HSE06 gives AuInTe2 (P1, no. 1) ((001) biaxial strain, ε = -0.8%) an average volume per atom of 33.0 Å³ per atom.
HSE06 gives Sc2O3 (R-3c, no. 167) an average volume per atom of 11.6 Å³ per atom. In experiments on Sc2O3 (Ia-3), the volume is 11.89 Å³/atom (296 K, diffraction).
PBEsol gives CrPdFe4 (F-43m, no. 216) (remark: doubtful: the cells may be in different spin or electronic states, so their differences needn't come from the stated change) an average volume per atom of 11.8 Å³ per atom.
r2SCAN gives Sc3MnNi2 (P4/mmm) an average volume per atom of 16.8 Å³ per atom.
r2SCAN predicts that CaMg2Ti2O7 (Cmc21) has an average volume per atom of 10.6 Å³ per atom.
PET-OMat-S (machine-learned potential) gives Ca2MgAl2Se6 (P1, no. 1) an average volume per atom of 30.6 Å³ per atom.
r2SCAN+SOC predicts that Pt3Pd2Cu (P-3m1, no. 164) has an average volume per atom of 14.6 Å³ per atom.
r2SCAN gives MnAl3 (P-1) an average volume per atom of 15.3 Å³ per atom.
r2SCAN gives LiNbFeAl (F-43m) an average volume per atom of 13.6 Å³ per atom.
r2SCAN gives Y2ZnRhO6 (P21/c, no. 14) an average volume per atom of 11.4 Å³ per atom.
r2SCAN+rVV10 gives C2H3N3OS (P-1) an average volume per atom of 10.6 Å³ per atom. Experimentally, it has a volume of 11.48 Å³/atom (296 K, diffraction).
HSE06+D3 predicts that HfPtSSe3 (P3m1, no. 156) ((0001) biaxial strain, ε = +1.5%) has an average volume per atom of 23.3 Å³ per atom.